{"compound": "Lu2Hf2O7", "space_group": "C2/m, no. 12", "method": "r2SCAN shifted to the HSE06 gap", "principal refractive index at 589 nm (axis nearly normal to the ab plane)": 1.86, "RI at 589 nm (along b)": 1.87, "n (λ = 589 nm, E at 3° to a)": 1.89}
{"compound": "Na2NiCrF7", "space_group": "Imma", "method": "r2SCAN+U", "magnitude of the Cr quadrupole coupling constant [MHz]": 5.62, "max. NQR freq. (Cr) [MHz]": 2.86}
{"compound": "Sr6SnO8", "space_group": "Fm-3m, no. 225", "method": "r²SCAN", "highest polar longitudinal optical phonon frequency [cm-1]": 509}
{"compound": "Zr3Pd2PtIn3", "space_group": "P-62m, no. 189", "method": "r²SCAN", "calculated bandgap energy [eV]": 0.00}
{"compound": "In2S3", "space_group": "Imm2, no. 44", "method": "r2SCAN+rVV10 and r2SCAN", "remark": "signs depend on the cell's orientation", "piezoelectric tensor component e15 [C/m²]": -0.07, "piezoelectric tensor component e24 [C/m²]": 0.37, "piezoelectric tensor component e31 [C/m²]": -0.16, "piezoelectric tensor component e32 [C/m²]": 0.17, "piezoelectric tensor component e33 [C/m²]": -0.05}
{"compound": "NbMnFe", "space_group": "Imma, no. 74", "system": "+2% uniaxial strain along [100], other dimensions held", "method": "PET-OMat-S (machine-learned potential)", "strain-induced change in total energy [meV atom⁻¹]": 3.075, "uniaxial stress (tension positive) [GPa]": 3.543}
{"compound": "Mn5Co6Al", "space_group": "Cmmm, no. 65", "method": "PBEsol", "DOS near EF (about ±0.4 eV) [states/eV per atom]": 0.732, "degree of spin polarisation around EF [%]": 74.28, "largest on-site spin moment [Bohr magnetons]": 2.730}
{"compound": "CHN5O3", "space_group": "Cc", "system": "-0.8% uniaxial strain along [001]", "method": "r2SCAN+D3(BJ)", "remark": "doubtful", "electron effective mass m* [m_0]": 8.36}
{"compound": "monolayer GeS contacted by HfN (100)", "method": "r2SCAN+rVV10", "remark": "the sheet didn't stay whole", "rigid work of separation [J/m2]": 1.967, "monolayer–substrate separation [Å]": 2.789, "work function Φ of the contact [eV]": 2.281, "ΔE_vac on adding the sheet [eV]": 1.612}
{"compound": "C10H5FO3", "space_group": "P-1", "method": "HSE06", "calculated bandgap energy [eV]": 2.86}
{"compound": "HfAgIn2", "space_group": "P4/mmm", "method": "r²SCAN", "CIELAB lightness": 80, "CIELAB a*": 2, "b* value": 0.00, "C*": 2}
{"compound": "monolayer MgPSe3 stacked on monolayer SnS2", "method": "r2SCAN+rVV10", "interface binding energy [meV/Å^2]": 11.9, "interlayer distance d [Å]": 3.54, "interface dipole Δ [eV]": -0.0397}
{"compound": "BaCoO2", "space_group": "P3121", "method": "r2SCAN+U", "average volume per atom [Å^3/atom]": 16.8, "measured": "volume = 16.62 Å³/atom (diffraction)"}
{"compound": "Al35Si2Sb35", "space_group": "P31m, no. 157", "method": "r2SCAN+rVV10", "bulk elastic modulus [GPa]": 57}
{"compound": "Mg2IrZn2", "space_group": "C2/c, no. 15", "method": "r²SCAN", "Ir 5d contribution to N(EF) in states per eV per Ir atom": 0.65, "Zn 3d contribution to N(EF) in states per eV per Zn atom": 0.008}
{"compound": "Y3Cu3Sb4", "space_group": "I-43d, no. 220", "system": "antimony vacancy (V_Sb), in the growth that favours it most", "method": "r2SCAN with HSE06 band edges", "ΔEf(q = +2) with the Fermi energy at the VBM [eV]": 2.64, "ΔEf(q = +1) with the Fermi energy at the VBM [eV]": 2.58, "ΔEf(q = 0) with the Fermi energy at the VBM [eV]": 2.67, "ΔEf(q = -1) with the Fermi energy at the VBM [eV]": 2.94, "ΔEf(q = -2) with the Fermi energy at the VBM [eV]": 3.90, "ΔEf(q = -3) with the Fermi energy at the VBM [eV]": 5.03}